First-principles data

crystal; space group; system; functional; result; experiment
PdSnAs2; C2/m; -; r²SCAN; "CIELAB lightness L* 80; redness (a*) 1; CIELAB yellow-blue coordinate b* -2; C*_ab 3"; -
orthorhombic SrSn (111)/cubic YSe (100) junction; -; -; r2SCAN+rVV10; "W_sep 0.94 J m-2; shortest interatomic distance across the interface 3.05 Å; contact potential difference Φ(SrSn) − Φ(YSe) 0.70 eV"; -
Cu2SnSb; R3m; -; MACE-MPA-0 (machine-learned potential); "shear modulus (VRH average) 12.99 GPa; Young's modulus (Voigt–Reuss–Hill average) 36.43 GPa; elastic stiffness constant C11 72.66 GPa; elastic stiffness constant C12 52.40 GPa; elastic stiffness constant C13 55.44 GPa; elastic stiffness constant C33 96.92 GPa"; -
RaTcO3; Pm-3m; -; r²SCAN; E_f -2.30 eV atom⁻¹; -
Hf2NbSb; P4/mmm; -; HSE06; volume 20.6 Å^3/atom; -
Cu2SnSe2S; Cmc21; -; HSE06; volume 22.5 Å^3/atom; -
BaMgGa; P4/nmm; Ca substituting for Mg, 1 in 8; PBEsol; substitution energy E_sub 0.30 eV; -
Mn2CoPt9; P4/mmm; -; r²SCAN; "absolute value of the spin moment μ_S at the Mn site (SOC included) 4.06 μ_B; absolute value of the spin moment μ_S at the Co site (SOC included) 2.35 μ_B; absolute value of the spin moment μ_S at the Pt site (SOC included) 0.23 μ_B; total spin magnetization with SOC 12.29 μB per formula unit"; -
Ca2ScPt2; C2/c; -; r²SCAN; "spectral position of the reflectivity minimum 420 nm; reflectance at the local minimum of the reflection spectrum 34 %"; -
Fe7CoN2; I4/mmm; -; HSE06; net spin moment 2.16 Bohr magnetons per atom; -
Sn2TaNbO7; Cm; -; HSE06; calculated E_gap 2.54 eV; -
rubidium cadmium chloride; Pnma; S-for-Cl substitution (SCl), Wyck. 4c, x/a = 0.47, y/b = 0.25, z/c = 0.1; r2SCAN+rVV10 with HSE06 band edges; "(+/3+) defect level above the top of the valence band 0.67 eV; (+/3+) defect level below the bottom of the conduction band 4.45 eV; (0/+) defect level above the top of the valence band 1.60 eV; (0/+) defect level below the bottom of the conduction band 3.52 eV; (-/0) defect level above the top of the valence band 1.99 eV; (-/0) defect level below the bottom of the conduction band 3.13 eV"; -
CaIrCuGe2; I-4m2; -; r²SCAN; "ε_1 at 633 nm -5.6; absorptive part ε_2 of the complex permittivity for 633 nm light 7.0"; -
C10H10Cl2N2Si; P-1; -; r2SCAN+rVV10; "energy above the hull (EAH) 249 meV/atom; cohesive energy per atom 4.87 eV atom⁻¹; ρ 1.60 g cm⁻³"; -
Na4MnPu3Se8; R-3m; -; r2SCAN+rVV10; "EFG tensor eigenvalue V_zz for Mn 0.29 ×10²¹ V/m²; quadrupole asymmetry parameter for manganese 0.00; magnitude of C_Q(Mn) 2.28 MHz; highest ν_NQR(Mn) 0.685 MHz"; -
trivanadium heptoxide; Pmmn; -; HSE06; "optical permittivity ε_opt 4.42; index of refraction 2.10; birefringence 0.364; sub-gap reflectivity R 0.126; α_e 15.3 Å³ per formula unit"; -
BaAuSb; P6_3/mmc; -; r2SCAN+rVV10; volume 30.7 Å^3/atom; volume = 30.23 Å³/atom (diffraction)
Ba2Ca2Bi2S; I4/mmm; -; G0W0 from r2SCAN, with spin-orbit coupling where it matters, averaged at 300 K, over all directions; average effective mass of holes in one-shot GW 0.213 m_0; -
Ge3Si13; P1; Sn on Ge's site, site 1a at 0.5 0.82 0.06, in the growth that favours it most; r2SCAN with HSE06 band edges; defect formation energy of the 0 charge state for E_F at the valence band edge 0.51 eV; -
monoclinic silver telluride; -; -; PBE; E_f -0.06 eV atom⁻¹; formation enthalpy = -37.2 kJ/mol (298 K)
Sr2MgZn; P4/mmm; sheared by +3.38% between the [100] and [001] axes; PBEsol+SOC; "average DOS within approximately ±0.2 eV of the Fermi level 0.751 states/eV per atom; average band velocity magnitude at E_F 4.203 10⁵ m/s; strain energy per atom 2.568 meV/atom; shear stress 0.772 GPa"; -
monoclinic sodium azide; -; -; r²SCAN; "EFG tensor eigenvalue V_zz for Na 0.29 ×10²¹ V/m²; quadrupole asymmetry parameter for sodium 0.62; magnitude of C_Q(Na) 0.724 MHz; highest ν_NQR(Na) 0.384 MHz"; -
Sr2Ni2Rh; Immm; -; r²SCAN; B_0 63 GPa; -
Fr2EuCl4; I4/mmm; -; r2SCAN+rVV10; "absolute value of the spin moment μ_S at the Eu site (SOC included) 6.80 μ_B; total spin magnetization with SOC 6.98 μB per formula unit"; -